- zinc-blende CdS: DFT-r2SCAN volume at 300 K 25.52 Å³/atom, density at 300 K 4.70 g/cm³, static bulk modulus 61 GPa, bulk modulus at 0 K 60 GPa, bulk modulus at 300 K 59 GPa, heat capacity at constant pressure at 300 K 46.4 J/(mol K) [observed: volume 24.81 Å³/atom (diffraction), density 4.82 g/cm³ (cubic); CdS (P63mc): heat capacity 46.2 J/(mol K); CdS (hexagonal, P63mc): bulk modulus 61.4 GPa (single crystal, 293 K, Reuss value from single-crystal elastic constants)]
- La2Zn6Ge3 (space group P-62m): DFT-r2SCAN volume at 300 K 19.48 Å³/atom, density at 300 K 6.88 g/cm³, static bulk modulus 82 GPa, bulk modulus at 0 K 80 GPa, bulk modulus at 300 K 77 GPa, heat capacity at constant pressure at 300 K 273 J/(mol K) [observed: volume 19.41 Å³/atom (diffraction)]
- 2H-MoTe2: r2SCAN+rVV10 volume at 300 K 25.89 Å³/atom, density at 300 K 7.51 g/cm³, static bulk modulus 33 GPa, bulk modulus at 0 K 33 GPa, bulk modulus at 300 K 31 GPa, heat capacity at constant pressure at 300 K 71.1 J/(mol K) [observed: volume 24.96 Å³/atom (diffraction), density 7.78 g/cm³ (hexagonal, powder, theoretical density from lattice constants), bulk modulus 39.41 GPa (powder, synchrotron X-ray diffraction in a diamond anvil cell)]
- CaTa2O6 (space group Pnma): DFT-r2SCAN volume at 300 K 12.54 Å³/atom, density at 300 K 7.33 g/cm³, static bulk modulus 140 GPa, bulk modulus at 0 K 136 GPa, bulk modulus at 300 K 133 GPa, heat capacity at constant pressure at 300 K 172.8 J/(mol K) [observed: volume 12.41 Å³/atom (diffraction)]
- BaNb4O6 (space group P4/mmm): DFT-r2SCAN volume at 300 K 13.25 Å³/atom, density at 300 K 6.89 g/cm³, static bulk modulus 199 GPa, bulk modulus at 0 K 195 GPa, bulk modulus at 300 K 192 GPa, heat capacity at constant pressure at 300 K 226 J/(mol K)
- Gd3InO6 (space group R-3): DFT-r2SCAN volume at 300 K 15.19 Å³/atom, density at 300 K 7.46 g/cm³, static bulk modulus 146 GPa, bulk modulus at 0 K 144 GPa, bulk modulus at 300 K 142 GPa, heat capacity at constant pressure at 300 K 209 J/(mol K)
- chalcopyrite In0.5Al0.5As: r2SCAN+rVV10 volume at 300 K 25.33 Å³/atom, density at 300 K 4.78 g/cm³, static bulk modulus 69 GPa, bulk modulus at 0 K 68 GPa, bulk modulus at 300 K 67 GPa, heat capacity at constant pressure at 300 K 45.8 J/(mol K)
- L12 Cu3Ag: DFT-r2SCAN volume at 300 K 13.15 Å³/atom, density at 300 K 9.42 g/cm³, static bulk modulus 142 GPa, bulk modulus at 0 K 139 GPa, bulk modulus at 300 K 132 GPa, heat capacity at constant pressure at 300 K 99.6 J/(mol K)
- chalcopyrite ZnSiAs2 (space group I-42d): DFT-r2SCAN volume at 300 K 21.63 Å³/atom, density at 300 K 4.67 g/cm³, static bulk modulus 77 GPa, bulk modulus at 0 K 76 GPa, bulk modulus at 300 K 75 GPa, heat capacity at constant pressure at 300 K 90.4 J/(mol K) [observed: density 4.7 g/cm³ (chalcopyrite)]
- η-MgZn2 (space group P63/mmc): DFT-r2SCAN volume at 300 K 16.35 Å³/atom, density at 300 K 5.25 g/cm³, static bulk modulus 75 GPa, bulk modulus at 0 K 73 GPa, bulk modulus at 300 K 69 GPa, heat capacity at constant pressure at 300 K 74.1 J/(mol K) [observed: volume 16.23 Å³/atom (diffraction), bulk modulus 59.4 GPa (C14), heat capacity 75 J/(mol K) (290 to 373 K); MgZn2 (η', distorted Ni2In (B8_2) type, P21/m): density 4.34 g/cm³ (density from lattice constants, precipitate in Al-Zn-Mg alloy, electron diffraction)]
- Ag3Mg2SbO6 (space group P3112): DFT-r2SCAN volume at 300 K 13.07 Å³/atom, density at 300 K 6.24 g/cm³, static bulk modulus 116 GPa, bulk modulus at 0 K 113 GPa, bulk modulus at 300 K 111 GPa, heat capacity at constant pressure at 300 K 238 J/(mol K)
- farringtonite Mg3(PO4)2 (space group P21/c): DFT-r2SCAN volume at 300 K 12.34 Å³/atom, density at 300 K 2.72 g/cm³, static bulk modulus 77 GPa, bulk modulus at 0 K 74 GPa, bulk modulus at 300 K 73 GPa, heat capacity at constant pressure at 300 K 212 J/(mol K) [observed: volume 10.99 Å³/atom (diffraction), density 2.76 g/cm³ (farringtonite, calculated from X-ray cell), bulk modulus 81.6 GPa (chopinite (Mg-sarcopside), Mg3(PO4)2-II, powder, 300 K, synchrotron energy-dispersive XRD), heat capacity 213.47 J/(mol K) (298 K)]
- rhombohedral WS2: r2SCAN+rVV10 volume at 300 K 18.26 Å³/atom, density at 300 K 7.52 g/cm³, static bulk modulus 39 GPa, bulk modulus at 0 K 37 GPa, bulk modulus at 300 K 36 GPa, heat capacity at constant pressure at 300 K 63.3 J/(mol K) [observed: volume 17.74 Å³/atom (diffraction), density 7.73 g/cm³ (3R); WS2 (C7, P63/mmc): heat capacity 63.5 J/(mol K) (298.15 K); WS2 (P63/mmc): bulk modulus 61 GPa]
- CuAlSeS (space group Cc): DFT-r2SCAN volume at 300 K 20.11 Å³/atom, density at 300 K 4.16 g/cm³, static bulk modulus 80 GPa, bulk modulus at 0 K 78 GPa, bulk modulus at 300 K 76 GPa, heat capacity at constant pressure at 300 K 90.0 J/(mol K)
- orthorhombic CrVO4 (space group Cmcm): r2SCAN+U volume at 300 K 11.61 Å³/atom, density at 300 K 3.98 g/cm³, static bulk modulus 103 GPa, bulk modulus at 0 K 101 GPa, bulk modulus at 300 K 101 GPa, heat capacity at constant pressure at 300 K 105.6 J/(mol K) [observed: volume 11.38 Å³/atom (diffraction), bulk modulus 63 GPa (orthorhombic CrVO4-type (phase III), 300 K, high-pressure powder XRD)]
- Ba2CaTeO6 (space group Fm-3m): DFT-r2SCAN volume at 300 K 15.06 Å³/atom, density at 300 K 5.93 g/cm³, static bulk modulus 118 GPa, bulk modulus at 0 K 114 GPa, bulk modulus at 300 K 111 GPa, heat capacity at constant pressure at 300 K 204 J/(mol K) [observed: density 6.04 g/cm³ (perovskite-type, X-ray density)]
- CrGe (space group P213): DFT-r2SCAN volume at 300 K 15.00 Å³/atom, density at 300 K 6.90 g/cm³, static bulk modulus 75 GPa, bulk modulus at 0 K 72 GPa, bulk modulus at 300 K 69 GPa, heat capacity at constant pressure at 300 K 49.2 J/(mol K)
- ordered Ge0.125Si0.875O2 (space group P3121): DFT-r2SCAN volume at 300 K 12.88 Å³/atom, density at 300 K 2.82 g/cm³, static bulk modulus 40 GPa, bulk modulus at 0 K 40 GPa, bulk modulus at 300 K 39 GPa, heat capacity at constant pressure at 300 K 45.3 J/(mol K)
- Zn4BeS5 (space group I-4m2): DFT-r2SCAN volume at 300 K 18.66 Å³/atom, density at 300 K 3.83 g/cm³, static bulk modulus 82 GPa, bulk modulus at 0 K 80 GPa, bulk modulus at 300 K 79 GPa, heat capacity at constant pressure at 300 K 220 J/(mol K)
- RuSbS (space group P21/c): DFT-r2SCAN volume at 300 K 18.64 Å³/atom, density at 300 K 7.57 g/cm³, static bulk modulus 143 GPa, bulk modulus at 0 K 140 GPa, bulk modulus at 300 K 138 GPa, heat capacity at constant pressure at 300 K 67.5 J/(mol K) [observed: density 7.76 g/cm³ (arsenopyrite type, 298 K, X-ray density)]
- CuO (space group P42/mmc): DFT-r2SCAN volume at 300 K 10.86 Å³/atom, density at 300 K 6.08 g/cm³, static bulk modulus 159 GPa, bulk modulus at 0 K 155 GPa, bulk modulus at 300 K 154 GPa, heat capacity at constant pressure at 300 K 39.8 J/(mol K) [observed: CuO (C2/c): volume 10.13 Å³/atom (diffraction), heat capacity 42.2 J/(mol K) (298 K); CuO (tenorite, C2/c): density 6.4 g/cm³]
- CaAl2Si2 (space group P-3m1): DFT-r2SCAN volume at 300 K 21.33 Å³/atom, density at 300 K 2.34 g/cm³, static bulk modulus 66 GPa, bulk modulus at 0 K 64 GPa, bulk modulus at 300 K 63 GPa, heat capacity at constant pressure at 300 K 111.5 J/(mol K) [observed: volume 21.11 Å³/atom (diffraction)]
- half-Heusler TiFeSb: DFT-r2SCAN volume at 300 K 18.17 Å³/atom, density at 300 K 6.87 g/cm³, static bulk modulus 101 GPa, bulk modulus at 0 K 99 GPa, bulk modulus at 300 K 96 GPa, heat capacity at constant pressure at 300 K 71.7 J/(mol K)
- beta-Ta (space group P42/mnm): DFT-r2SCAN volume at 300 K 18.53 Å³/atom, density at 300 K 16.21 g/cm³, static bulk modulus 204 GPa, bulk modulus at 0 K 204 GPa, bulk modulus at 300 K 201 GPa, heat capacity at constant pressure at 300 K 24.8 J/(mol K) [observed: density 16.326 g/cm³ (β); Ta (Im-3m): bulk modulus 200 GPa, heat capacity 25.3 J/(mol K) (293 K); Ta (P-421m): volume 18.44 Å³/atom (295 K, diffraction)]
- HgCdTe2 (space group R3m): r2SCAN+rVV10 volume at 300 K 34.82 Å³/atom, density at 300 K 6.77 g/cm³, static bulk modulus 43 GPa, bulk modulus at 0 K 42 GPa, bulk modulus at 300 K 42 GPa, heat capacity at constant pressure at 300 K 98.0 J/(mol K)
- CuInTe2 (space group I-42d): r2SCAN+rVV10 volume at 300 K 30.06 Å³/atom, density at 300 K 5.99 g/cm³, static bulk modulus 52 GPa, bulk modulus at 0 K 51 GPa, bulk modulus at 300 K 50 GPa, heat capacity at constant pressure at 300 K 97.6 J/(mol K) [observed: volume 29.33 Å³/atom (diffraction), density 6.1 g/cm³ (chalcopyrite), bulk modulus 45.4 GPa]
- YZnPO (space group R-3m): DFT-r2SCAN volume at 300 K 16.61 Å³/atom, density at 300 K 5.03 g/cm³, static bulk modulus 108 GPa, bulk modulus at 0 K 106 GPa, bulk modulus at 300 K 103 GPa, heat capacity at constant pressure at 300 K 88.4 J/(mol K)
- Zr3AlC2 MAX phase: DFT-r2SCAN volume at 300 K 16.15 Å³/atom, density at 300 K 5.57 g/cm³, static bulk modulus 149 GPa, bulk modulus at 0 K 147 GPa, bulk modulus at 300 K 145 GPa, heat capacity at constant pressure at 300 K 123.6 J/(mol K) [observed: density 5.77 g/cm³ (theoretical density from lattice parameters)]
- CaZn (space group Cmcm): DFT-r2SCAN volume at 300 K 26.66 Å³/atom, density at 300 K 3.28 g/cm³, static bulk modulus 34 GPa, bulk modulus at 0 K 33 GPa, bulk modulus at 300 K 32 GPa, heat capacity at constant pressure at 300 K 50.6 J/(mol K) [observed: density 3.23 g/cm³ (CrB type, X-ray density, X-ray diffraction)]
- Al8C3N4 (space group R-3m): DFT-r2SCAN volume at 300 K 11.11 Å³/atom, density at 300 K 3.07 g/cm³, static bulk modulus 184 GPa, bulk modulus at 0 K 179 GPa, bulk modulus at 300 K 178 GPa, heat capacity at constant pressure at 300 K 244 J/(mol K) [observed: volume 10.93 Å³/atom (diffraction), density 3.05 g/cm³]
- double perovskite Y2CoMnO6: r2SCAN+U volume at 300 K 11.11 Å³/atom, density at 300 K 5.80 g/cm³, static bulk modulus 190 GPa, bulk modulus at 0 K 184 GPa, bulk modulus at 300 K 182 GPa, heat capacity at constant pressure at 300 K 197 J/(mol K)
- 8H-ZnS: DFT-r2SCAN volume at 300 K 19.75 Å³/atom, density at 300 K 4.10 g/cm³, static bulk modulus 78 GPa, bulk modulus at 0 K 77 GPa, bulk modulus at 300 K 76 GPa, heat capacity at constant pressure at 300 K 45.4 J/(mol K) [observed: volume 19.71 Å³/atom (8-layer polytype, diffraction); ZnS (sphalerite, F-43m): heat capacity 45.8 J/(mol K) (293 K); ZnS (wurtzite, P63mc): density 4.1 g/cm³ (300 K); ZnS (zincblende, F-43m): bulk modulus 77 GPa (low-temperature limit)]